Simulation summary

At the r2SCAN+rVV10 level, RbSiF5 (P4/mmm, tetragonal) shows a ρ_calc of 3.28 g/cm3 and an atomization energy per atom of 4.85 eV per atom.
According to r2SCAN+rVV10, K2Pb2O3 (I213, cubic) has a total (electronic + ionic) dielectric constant of 10.
According to r2SCAN+rVV10 with independent particles and r2SCAN+rVV10's gap, where absorption reaches 1 per μm, InGaS2 (P21/m) has a photon energy at α = 1 × 10⁴ cm⁻¹ of 1.76 eV.
According to GGA-PBEsol, CrB-type CaSi has an a of 4.469 Å, a lattice parameter b of 10.66 Å, a c-axis length of 3.864 Å, a ρ_calc of 2.459 g/cm3, a ⟨dNN⟩ of 2.739 Å and a shortest Ca–neighbor distance in the first coordination shell of 3.048 Å. Measurements on it find a = 4.59, b = 10.795, c = 3.91 Å (diffraction, on the paper's own axes) and a density of 2.39 g/cm³.
According to r²SCAN, TaTiC (R3m, rhombohedral) has a mean atomic volume of 14 A^3/atom.
According to r²SCAN, HfSiC2 (P3m1, trigonal) has a hole effective mass mh* harmonically averaged over directions of 0.926 m_e.
At the GGA-PBE level, SiGe (P3m1, trigonal) (pressure: 1 GPa) shows a lowest zone-center optical phonon frequency (negative if imaginary) of 54.66 cm-1.
At the r²SCAN level, double perovskite Ba2ScNbO6 (Fm-3m) shows an average sound velocity vm of 4.53 km/s, a max. P-wave velocity VP over all directions of 7.00 km/s, a slowest speed of sound in any crystal direction of 4.07 km/s, a longitudinal acoustic impedance of the polycrystalline aggregate of 42.2 MRayl and a Cahill minimum thermal conductivity κ_min at room temperature of 1.19 W/m·K.
At the PET-OMAD-S (machine-learned potential) level, α-KHF2 (I4/mcm) shows a lowest zone-center optical phonon frequency (negative if imaginary) of 85.14 cm-1.
At the r2SCAN+rVV10 level, YbMgNi4 (F-43m, cubic) shows a mean atomic volume of 14 A^3/atom.
According to r²SCAN, La6Pt3Cd2As7 (R3m, rhombohedral) (spin polarisation off) has a formation energy from the elements of -1.4 eV per atom.
At the r2SCAN+U level, MnZrF6 (R-3, rhombohedral) shows a ρ_calc of 3.28 g/cm3. In the lab, MnZrF6 (R-3) shows a density of 3.18 g/cm³ (hexagonal, LiSbF6 type, X-ray density).
At the r2SCAN+rVV10 level, KSrAs (Pnma, orthorhombic) shows a formation energy from the elements of -1.0 eV per atom.
According to r²SCAN, TaWTi2 (F-43m, cubic) (at the lattice parameters of TaWMo2) has a net magnetization of 0.5 μ_B/atom.
According to r2SCAN+rVV10, averaged at 300 K, Cu2FeGaS4 (I-4, tetragonal) has an average hole effective mass of 1.40 m_e.
According to a calculation of effective masses (r2SCAN on HSE06's structure, without spin-orbit coupling), Cd2SeS (Pmc21, orthorhombic) has a hole effective mass in the lightest direction of 0.62 m_e, a hole effective mass in the heaviest direction of 1.66 m_e, a separation ΔE between the top valence band and the next lower band at the hole band edge of 0.04 eV, a smallest vertical gap to the next band up among states near the conduction band edge of 1.46 eV, a closest approach in energy of the top valence band to the next lower band around the VBM of 0.00 eV and an abs(Ec↑ − Ec↓) of 0.00 eV.